{"compound": "ordered Sn0.5Ge0.5O", "system": "two-dimensional structure", "method": "HSEsol", "calculated smallest direct gap [eV]": 4.088}
{"compound": "Cu3Mn4ThO12", "space_group": "Im-3", "method": "PBEsol+DMFT at 600 K, paramagnetic", "mass renormalisation factor within DMFT": 4.1, "DMFT electronic specific heat coefficient per formula unit [mJ/(mol K²)]": 300.0, "largest single-axis instantaneous local moment from dynamical mean-field theory [μB]": 3.04, "largest screened local moment along one axis from paramagnetic DMFT [μB]": 2.8, "DMFT gap in the paramagnetic phase [eV]": 0.0}
{"compound": "L10 PdPt", "space_group": "P4/mmm", "method": "DFT-PBEsol", "remark": "doubtful: the average over energy may be far from the value at the Fermi level itself, and can even change the other way", "density of states within about 0.4 eV of the Fermi energy [states/eV per atom]": 1.521}
{"compound": "HfO2", "space_group": "Pnma", "system": "on the lattice of TiO2", "method": "DFT-PBE", "remark": "doubtful", "hole eff. mass (directional harmonic avg.) [m0]": 2.879}
{"compound": "LiCdSb", "space_group": "P63mc", "system": "temperature: 300", "method": "PET-OMAD, anharmonic (SCPH), at 300 K (on a structure that the potential relaxed and DFT didn't)", "MLIP-based SCPH volume V at T = 300 K [A^3/atom]": 23.79}
{"compound": "Ni4CdBi", "space_group": "F-43m", "method": "DFT-r2SCAN", "atomic volume [A^3/atom]": 14.2}
{"compound": "NaCo3S4", "space_group": "P-3m1", "method": "DFT-r2SCAN", "formation energy from the elements [eV atom⁻¹]": -0.66}
{"compound": "AlPO4", "space_group": "C2", "method": "DFT-PBEsol", "calculated minimum direct band gap [eV]": 5.63}
{"compound": "MgPtGe", "space_group": "F-43m", "method": "DFT-r2SCAN", "imaginary part of the interband dielectric function averaged over 800–2500 nm": 21.6, "⟨σ_abs⟩/V over the 700–1350 nm band for a small sphere in H₂O [μm² per μm³]": 2.4, "⟨σ_abs⟩/V over the 400–700 nm band for a small sphere in H₂O [μm² per μm³]": 41.5}
{"compound": "TaNbNi4", "space_group": "P4/mmm", "method": "DFT-r2SCAN", "magnetic moment per atom [μ_B/atom]": 0.00}
{"compound": "θ-CuAl2", "method": "DFT-PBE", "D_calc [g/cm³]": 4.36, "energy above the lowest-energy combination of other phases [meV atom⁻¹]": 23, "cohesion energy [eV atom⁻¹]": 3.63, "density of states at the Fermi energy [per eV per atom]": 0.35, "observed": "density = 4.36 g/cm³ (θ)"}
{"compound": "ordered Ga0.5Al0.5N", "space_group": "P3m1", "system": "(11-20) slab, film thickness 7.9 Å", "method": "PET-MAD-S 1.6 (machine-learned potential)", "E_surf [J/m²]": 2.19}
{"compound": "BiTaO4", "space_group": "P-1", "method": "DFT-HSE06", "magnetic moment per atom [μ_B/atom]": 0.00}
{"compound": "W2RuPt", "space_group": "Pmm2", "method": "DFT-PBE", "formation energy from the elements [eV atom⁻¹]": -0.11}
{"compound": "hcp Hf", "space_group": "P63/mmc", "system": "+1% biaxial strain in the (0001) plane", "method": "DFT-PBEsol", "basal-plane ρe-ph at 300 K [micro-ohm cm]": 30.56, "c-axis electron-phonon resistivity at 300 K [micro-ohm cm]": 29.16, "electron-phonon coupling constant λ": 0.424, "electron mean free path at 300 K [nm]": 4.952, "observed": "unstrained Hf (P63/mmc): electron–phonon coupling constant = 0.34 (empirical, from tunnelling, Tc and specific heat); unstrained Hf (hexagonal, P63/mmc): resistivity = 32 μΩ cm (single crystal, in the basal plane, 273 K), resistivity = 32.7 μΩ cm (single crystal, along c, 273 K)"}
{"compound": "SrZnO2", "space_group": "P4/mmm", "method": "DFT-HSE06", "calculated minimum direct band gap [eV]": 1.01, "observed": "SrZnO2 (Pnma): band gap = 3.95 eV (nanostructure, optical absorption edge)"}
{"compound": "InAl2N3", "space_group": "P3m1", "method": "PET-OMAD-S+D3(BJ) (machine-learned potential)", "atomic volume [A^3/atom]": 11.9}
{"compound": "Mg2Lu", "space_group": "P63/mmc", "method": "WC", "lowest zone-centre optic mode frequency (negative when imaginary) [1/cm]": 33.73}
{"compound": "AlB2-type ZrB2", "space_group": "P6/mmm", "method": "DFT-r2SCAN", "resistivity ρ at 300 K [micro-ohm cm]": 5.1, "observed": "resistivity = 9.2 μΩ cm (298 K)"}
{"compound": "NaGeB3", "space_group": "Amm2", "method": "DFT-r2SCAN", "magnetic moment per atom [μ_B/atom]": 0.00}
{"compound": "As2Te2Se", "space_group": "R-3m", "method": "r²SCAN, of the electrons alone", "optical anisotropy Δn": 2.163, "refractive index n": 5.740}
{"compound": "Ba2CuTcO5", "space_group": "Pmmm", "method": "r²SCAN+rVV10", "D_calc [g/cm³]": 6.82, "energy above the lowest-energy combination of other phases [meV atom⁻¹]": 53, "cohesion energy [eV atom⁻¹]": 5.47, "density of states at the Fermi energy [per eV per atom]": 0.12}
{"compound": "Mg(ClO4)2·4H2O", "space_group": "C2/m", "method": "DD-RSH-CAM", "calculated band gap [eV]": 11.28}
{"compound": "SmBiV2O8", "space_group": "I-4m2", "method": "DFT-r2SCAN", "static dielectric constant": 26.2}